First-principles data

compound	symmetry	case	expt.	method	volume per atom [Å³/atom]
Ruddlesden-Popper SnBa2O4	I4/mmm, #139	-	volume = 16.17 Å³/atom (diffraction)	mBEEF	17
NbTi2O5	P-1, #2	-	-	r2SCAN+U	12
In2PbF4	I4/mmm	-	-	r2SCAN+rVV10	18
Y4Pd3Al	Pmm2	-	-	DFT-r2SCAN	23
IrCdLa2O6	P2_1/c, #14	-	-	DFT-r2SCAN	14
CaMgGa2Al	F222	-	-	DFT-r2SCAN	21
NbIr3	Pm-3m	-	volume = 14.75 Å³/atom (diffraction)	DFT-r2SCAN	15
Zn2MgSr2	C2/c, #15	-	-	DFT-r2SCAN	29
Ni5Co2Fe5	C2/m, #12	-	-	DFT-r2SCAN	11
Heusler SnNi2Sc	-	-	volume = 15.10 Å³/atom (diffraction)	DFT-PBEsol	15
NaBrF2	P6_3/mmc, #194	-	-	DFT-r2SCAN	18
T′-La2CuO4	I4/mmm	-	La2CuO4 (Cmce): volume = 13.58 Å³/atom (diffraction)	PET-MAD-S 1.6 (machine-learned potential)	14
CrNa3H6	C2/m, #12	-0.5% (001) biaxial strain	-	DFT-PBEsol	11
GaZn2AlNi3	C2/m, #12	-0.8% (010) biaxial strain	-	DFT-PBEsol	13
GdTi0.25Fe0.75O3	Pnma, #62	random solid solution	-	r2SCAN+U	12
Hf3Zr2Pt3	P63/mcm	-	-	DFT-r2SCAN	19
Fe2Sr3B4C4AsP	Aea2, #41	-	-	DFT-r2SCAN	14
Pt8Co2Mn	C2/m, #12	-	-	PET-OMat-S (machine-learned potential)	15
BiTlTe2	R-3m, #166	-	-	PBE0	36
Ti4SrBa3O12	I4mm, #107	-	-	DFT-r2SCAN	13
GaN	Pm-3n	-	GaN (P63mc): volume = 11.52 Å³/atom (diffraction)	DFT-HSE06	14
ordered Sn0.125Ge0.625Si0.25	Pmm2, #25	-	-	GFN1-xTB (tight binding)	25
Li2NaKTe2	P4mm, #99	-	-	PET-MAD-S 1.6 (machine-learned potential)	28
WC-type ZrS	P-6m2, #187	-	ZrS (P4/nmm): volume = 19.88 Å³/atom (diffraction)	HISS	18